Computed values

Within r²SCAN+rVV10, TlReCl6 (R-3, no. 148) is found to have a magnetization of 0.12 T and a spin polarization of the density of states at the Fermi level of 100 %.
ZnAlAsS (R3m, no. 160) was studied in ensemble Monte Carlo (on r²SCAN's valleys corrected by HSE06), where its mean electron velocity over the first 50 nm of travel (E = 100 kV/cm) equals 2.35 10⁷ cm/s and its electron drift velocity under an applied field of 100 kV/cm equals 1.17 10⁷ cm/s.
Within r²SCAN+rVV10, Na2PuGeTe4 (P2/m, no. 10) is found to have an effective hole mass along a direction 4° from the a axis of 0.34 m_0, a mh* along b of 0.73 m_0 and a hole effective mass at 4 degrees from the direction perpendicular to the ab plane of 1.3 m_0.
Measurements on ScSb (Fm-3m) find a volume of 25.14 Å³/atom (diffraction). scandium antimonide (ScSb) (P6_3/mmc, no. 194) (started as NiAs type) was studied in r²SCAN+D3(BJ)-ATM+SOC, where its volume equals 25.6 Å³ per atom.
As measured, CdBr2 (hexagonal) has a density of 5.19 g/cm³ (298 K). cadmium bromide (CdBr2) (R-3m, no. 166) was studied in r²SCAN+rVV10, where its E above hull equals 0.0 meV atom⁻¹, its atomisation energy per atom equals 2.48 eV/atom and its density equals 5.24 g/cm^3.
Within r²SCAN with HSE06 band edges, F on Se's site in Na2PtSe2 (Cmc21) (site 4a at 0 0.05 0.26) is found to have a (0/1+) charge transition level above the VBM of 0.70 eV, a (0/1+) charge transition level below the CBM of 1.12 eV, a (1-/0) charge transition level above the VBM of 0.78 eV and a (1-/0) charge transition level below the CBM of 1.04 eV.
Within r²SCAN, CsRb2TaTe4 (I-42m, no. 121) is found to have a me* of 0.81 m_0.
Mn4O(PO4)2 (P2_1/c, no. 14) was studied in r²SCAN+U, where its net spin moment equals 0.00 μB per atom.
Within r²SCAN, α-FeSi2 on a 4H-SiC (000-1) substrate is found to have an energy per unit interface area of 1.33 J m⁻².
LiBaAs (P-6m2) was studied in r²SCAN and r²SCAN+rVV10, where its largest linear electro-optic coefficient equals 5.79 pm/V, its largest product of the cubed refractive index and the Pockels coefficient equals 115 pm/V and its largest n³r divided by the dielectric constant along the field equals 8.41 pm/V.
Within r²SCAN with HSE06 band edges, substitutional Si on the Ge site (Si_{Ge}) in BaSi2-type barium digermanide (site 8d at 0.19 0.06 0.65, in the growth that favours it most) is found to have a formation energy (charge 0, Fermi level at VBM) of 0.07 eV.
La2ScAlO6 (R-3) was studied in r²SCAN, where its wavenumber of the lowest-lying optical phonon at the Brillouin zone centre (negative if imaginary) equals 33.91 cm⁻¹, its Tr(κL)/3 at 300 K equals 3.124 W m-1 K-1, its lattice thermal conductivity perpendicular to the c axis at 300 K equals 2.887 W m-1 K-1, its c-axis lattice thermal conductivity at 300 K equals 3.600 W m-1 K-1 and its κl,avg (300 K, no isotope scattering) equals 3.126 W m-1 K-1.
Within r²SCAN, HoCuW2O8 (P2/c) is found to have a second-order elastic constant C46 of 13.5 GPa.
MnPa2SeS4 (C2/m) was studied in r²SCAN, where its electric field gradient (EFG) Vzz at manganese nuclei equals -1.65 ×10²¹ V/m², its manganese electric field gradient (EFG) asymmetry parameter equals 0.32, its absolute value of the nuclear quadrupole coupling constant of manganese equals 13.1 MHz, its Mn NQR frequency ν_NQR (highest line) equals 3.87 MHz, its electric field gradient (EFG) Vzz at selenium nuclei equals -8.63 ×10²¹ V/m² and its selenium electric field gradient (EFG) asymmetry parameter equals 0.12.
Within r²SCAN+rVV10, NaErS2 (10-14) [R-3m] with a W (110) [Im-3m] overlayer (remark: this method failed a lab check: work of separation) is found to have a work of separation of 1.47 J m⁻².
The (100) surface of In8As7P (F-43m) was studied in r²SCAN+rVV10, where its surface energy σ equals 0.89 J m⁻².